DFT results

Rb6H4Se in Cmcm by r²SCAN+rVV10 => electric field gradient (EFG) V_zz at selenium nuclei -8.09 ×10²¹ V/m², η_Q(Se) 0.06
tetragonal YScInAl in P4mm, No. 99 by PBEsol => lowest q = 0 optical phonon frequency ν_opt (minus sign if imaginary) 115.9 1/cm
K3Sc2NpTe6 in C2/m by r²SCAN+rVV10 => theoretical direct gap E_g^dir 0.94 eV, theoretical E_g (with SOC) 0.66 eV
CaLa2Ru in R-3m by HSE06 => lowest q = 0 optical phonon frequency ν_opt (minus sign if imaginary) 14.80 1/cm
La2Ni2SbP in P-6m2 by HSE06 => theoretical E_g (with SOC) 0.00 eV
tetragonal TiNi6Pd in P4/mmm, No. 123 by r²SCAN => density of states at the Fermi level 1.08 per eV per atom
tetragonal InSn3Te4 in P4/mmm, No. 123 by r²SCAN+rVV10 => In 5s PDOS per atom integrated over occupied states 1.5, centre of gravity of the occupied In 5s states with respect to the Fermi energy -4.58 eV, In 5p PDOS per atom integrated over occupied states 1.5, Sn 5s PDOS per atom integrated over occupied states 1.9, centre of gravity of the occupied Sn 5s states with respect to the Fermi energy -6.39 eV, Sn 5p PDOS per atom integrated over occupied states 2.0
Au2AgAl in P4/mmm, (102) surface, ending in Au over AgAl by r²SCAN => half the trace of the surface stress tensor (tensile positive) 2.7 N/m
orthorhombic calcium orthogermanate in Fddd, No. 70 by r²SCAN + spin-orbit coupling => valence-band spin-splitting energy 0.00 meV, α (VB spin splitting) 0.00 eV Å, spin splitting of the conduction band 0.00 meV, spin-splitting strength α in the conduction band 0.00 eV Å
trigonal Sr2Zn2O2TeSe in P3m1, No. 156, at 300 K by r²SCAN => κ_L,a 5.0 W/mK, b-axis lattice thermal conductivity 5.0 W/mK, lattice thermal conductivity along the c axis 2.1 W/mK
hexagonal VWS2Te2 in P-6m2, No. 187 by r²SCAN+rVV10 => lowest q = 0 optical phonon frequency ν_opt (minus sign if imaginary) 32.56 1/cm
BaSrSnSe4 in Ama2 by r²SCAN+rVV10 => magnitude of e²qQ/h at the Sr site 54.0 MHz, highest-frequency Sr NQR line 8.99 MHz, electric field gradient (EFG) V_zz at tin nuclei 3.02 ×10²¹ V/m², η_Q(Sn) 0.71
hexagonal ScFe6Sn6 in P6/mmm, No. 191 by r²SCAN => unscreened free-carrier plasma energy ħω_p 2.24 eV, unscreened plasma energy (minimum over polarisation directions) 2.09 eV, lowest-energy plasmon 15.85 eV, total solar absorptance of an opaque surface 45 %, T_lum (film thickness 10 nm) 22 %, width of the energy range where the principal components of Re ε differ in sign 0.00 eV
monoclinic ordered Hf0.5Ti0.5Ge in P2/m, No. 10 by r²SCAN => volume per atom 17.4 Å3/atom
triclinic SrZnFe(PO4)2 in P-1, No. 2 by r²SCAN+U and HSE06 => ε_∞ 2.91, ionic permittivity 6.07, n 1.71, Δn 0.043, normal-incidence reflectivity from ε_∞ 0.068, optical polarizability 14.5 Å³ per formula unit
orthorhombic Rb2LiTiSb2 in Ibam, No. 72 by HSE06 => theoretical direct gap E_g^dir 1.46 eV, theoretical E_g (with SOC) 1.46 eV
bcc radium by r²SCAN => imaginary part of the dielectric constant due to interband transitions at 3 eV 3.6, imaginary part of the dielectric constant due to interband transitions at 5 eV 0.86
tetragonal CsCaSb in P4/nmm, No. 129 by PBEsol => electron band mass 0.30 m_0
2H-molybdenum diselenide in P6_3/mmc, No. 194, on the r2SCAN+rVV10 structure by PBE0 => theoretical band gap 2.05 eV [measured: band gap 1.08 eV (2H, 300 K, photocurrent spectroscopy)]
Y4MnOSe6 in P63mc by r²SCAN => highest phonon frequency ω_max 424 1/cm, highest Γ-point LO phonon wavenumber 424 1/cm, mean phonon frequency 156 1/cm, Debye temperature from the mean lattice vibrational frequency 300 K, width of the widest forbidden frequency range between phonon bands 138 1/cm, E_ZPE 29.1 meV/atom
Hf3NbO8 in P-4m2, -1.5% biaxial strain in the (001) plane by LDA (remark: doubtful: the average over energy may be far from the value at the Fermi level itself, and can even change the other way) => average DOS within approximately ±0.4 eV of the Fermi level 0.309 states/eV per atom
monoclinic Na2Cu2TeO6 in C2/m, No. 12, at 300 K by r²SCAN => median velocity of phonons carrying heat along the worst-conducting direction 1.8 km s⁻¹, median lifetime of heat-carrying phonons along the direction of lowest thermal conductivity 12 ps
melt-quenched amorphous Co78P22 by r²SCAN (remark: a learned potential made the glass) => ρ 8.051 g cm⁻³, mean coordination number 11.9, avg. bond length 2.481 Å, formation energy per atom -0.125 eV/atom
rhombohedral ordered Hg0.4Cd0.6S0.8Te0.2 in R3m, No. 160 by PET-OMat-S (machine-learned potential) (remark: without LO-TO splitting) => highest optical phonon frequency at Γ 276 1/cm